formula	symmetry	case	method	remark	result	experiment
Ag₄ZnGa₅	C2/m	-	DFT-r2SCAN	-	interband contribution to ε2 at 3 eV 8.8; interband contribution to ε2 at 5 eV 3.3	-
V2FeCo9	P4/mmm	-	DFT-r2SCAN	-	3d-projected electron count per V site in the occupied bands 3.9; V 3d-band center vs. EF (occupied states) -2.85 eV; 3d-projected electron count per Fe site in the occupied bands 6.7; Fe 3d-band center vs. EF (occupied states) -3.13 eV; 3d-projected electron count per Co site in the occupied bands 7.8; Co 3d-band center vs. EF (occupied states) -2.61 eV	-
(H₃O)₂C₂O₂N₈	C2/m	-	r2SCAN+rVV10	-	average electron effective mass 2.40 m₀	-
YNbN₂	P6₃/mmc	-	r2SCAN + SOC	The undoped crystal's own electrons and holes change the coefficient by 10 μV/K or more up to 10¹⁸ per cm³ at 300 K, up to 10¹⁹ at 600 K and up to 10²⁰ at 900 K, and the second set's often at heavier doping and lower temperature too. Those values hang on the gap, and on giving electrons and holes the same relaxation time. r2SCAN usually makes a gap too narrow. HSE06 gives these bands a gap of 0.35 eV	intrinsic Seebeck coefficient along the a axis at 300 K 149 uV/K; intrinsic Seebeck coefficient along the a axis at 600 K 100 uV/K; intrinsic Seebeck coefficient along the a axis at 900 K 73 uV/K; Seebeck tensor component Scc at 300 K without doping -352 uV/K; Seebeck tensor component Scc at 600 K without doping -292 uV/K; Seebeck tensor component Scc at 900 K without doping -265 uV/K	-
orthorhombic YCoO₃	-	vacancy on the yttrium sublattice, at the chemical potentials of the host's decomposition phases	r2SCAN with HSE06 band edges	further charges may be stable	defect formation energy at the valence band maximum (q = +1) 1.99 eV; defect formation energy at the valence band maximum (q = -3) 10.09 eV	-
In₃AsP₂	Cc	holes	HSE06 + SOC	-	maximum power factor per unit relaxation time (PF/τ) at 300 K 10 ×10¹⁰ W/(m K² s); maximum power factor per unit relaxation time (PF/τ) at 600 K 34 ×10¹⁰ W/(m K² s); maximum power factor per unit relaxation time (PF/τ) at 900 K 60 ×10¹⁰ W/(m K² s)	-
Tl₂HoInI₆	R3	-	r2SCAN+rVV10	4f levels left out	energy above the convex hull 49 meV atom⁻¹; density 5.46 g/cm3; formation energy with SOC -0.947 eV atom⁻¹	-
zinc-blende GaAs	-	pair made of an arsenic-on-gallium antisite and boron incorporated on the gallium sublattice	DFT-r2SCAN	-	relative energy of the most stable configuration found at 5.67 Å separation (q = +2, closest pair set to zero) -0.02 eV	-
Mg₂ZnO₃	P3̄m1	-	DFT-HSE06	-	calculated VBM–CBM gap 5.0 eV	-
SnSSe	Cc	-	DFT-HSE06	-	calculated VBM–CBM gap 2.5 eV	SnSSe (alloy, P-3m1): band gap = 1.59 eV (nanostructure, diffuse reflectance)
V2Mn3Ga	Cmmm	-	DFT-r2SCAN	-	Vzz(V) -0.77 ×10²¹ V/m²; ηQ(V) 0.56; absolute value of the nuclear quadrupole coupling constant of vanadium 0.972 MHz; highest NQR transition frequency for V 0.201 MHz; Vzz(Ga) 3.99 ×10²¹ V/m²; ηQ(Ga) 0.27	-
MgGaB6	Cmce	-	DFT-HSE06	-	calculated Eg^dir 1.75 eV; calculated E_gap with SO coupling 1.50 eV	-
Yb₂PdPtSb₂	Pmn2₁	periodic 2/2 multilayer	optB88-vdW	doubtful: it includes the strain energy of another functional's geometry	formation enthalpy -1.0 eV atom⁻¹	-
amorphous Ti58Ca24La12W6	-	-	DFT-r2SCAN	a learned potential made the glass; the alloy has partly unmixed	density 4.23 g/cm3	-
Cd4Zn3S5Te2	R3m	+1% biaxial strain in the (0001) plane, other dimensions held	r2SCAN+rVV10	doubtful: the gap is so narrow that the bands may be crossed or inverted	calculated VBM–CBM gap 0.1 eV	-
PbSnTe₂	R3m	neutral vacancy on the lead sublattice, Pb-rich limit	r2SCAN+rVV10	-	defect formation enthalpy ΔHf 0.7 eV	-